Computed values

r2SCAN, of the electrons alone, at long wavelengths run on double perovskite Ba2LuTaO6 finished: n = 2.080, Δn = 0.000
r2SCAN meta-GGA run on Na2HgO2 (No. 139) finished: V/N = 15.3 Å³ per atom; vs measured: volume = 15.49 Å³/atom (diffraction)
DFT (PBE) run on K2Be3SiAs4 (C222) finished: calculated density = 3.45 g/cm³, signed distance to the hull of all other phases (positive above) = -20 meV atom⁻¹, cohesive energy of the solid = 3.28 eV atom⁻¹
HSE06 hybrid DFT run on Cs3LuCl6 (No. 14) finished: V/N = 38.7 Å³ per atom
DFT (PBE) run on LiReO4 (No. 1) finished: total magnetic moment per atom = 0.00 μB per atom
r2SCAN+rVV10 run on BaC4O4 (No. 140) (remark: without LO-TO splitting) finished: maximum zone-center phonon frequency (no LO-TO splitting) = 1823 1/cm
DD-r2SCANH with spin-orbit coupling run on NaTlB2S6 (No. 1) finished: theoretical E_gap = 3.12 eV
PBEsol with the coupling to phonons run on fluorite-type RhH2 finished: Sommerfeld constant γ = 2.42 mJ/(mol K²)
SCAN run on w-BN (P63mc), +1.5% shear strain between [11-20] and [0001] finished: theoretical lowest direct band-gap energy E_dir = 8.977 eV; vs measured: BN (hexagonal (layered), P63/mmc): smallest direct gap = 6.42 eV (film, 300 K, photocurrent excitation spectroscopy)
r2SCAN meta-GGA run on Hf2ZrTiN4 (No. 119) (remark: without LO-TO splitting) finished: maximum zone-center phonon frequency (no LO-TO splitting) = 550 1/cm
optB86b-vdW run on Rb2PdS3 (P21/m) finished: theoretical E_gap = 0.64 eV
DFT (PBE) run on V3SiB5 (No. 63) finished: V/N = 8.6 Å³ per atom
r2SCAN+rVV10 run on Hf2BCl2 (No. 164) finished: calculated density = 7.83 g/cm³, signed distance to the hull of all other phases (positive above) = -83 meV atom⁻¹, cohesive energy of the solid = 6.08 eV atom⁻¹, DOS at EF = 0.20 per eV per atom
DFT (PBE) run on CaAlTiN3 (No. 186) finished: calculated density = 3.79 g/cm³, signed distance to the hull of all other phases (positive above) = 115 meV atom⁻¹, cohesive energy of the solid = 5.68 eV atom⁻¹
DFT (PBE) run on LiMg6GaO8 (No. 123), uniaxial strain ε = +1% along [110] finished: low-frequency dielectric constant = 17.4
HSE06@PBE run on ordered NaCl0.5Br0.5 (No. 123) finished: theoretical lowest direct band-gap energy E_dir = 4.445 eV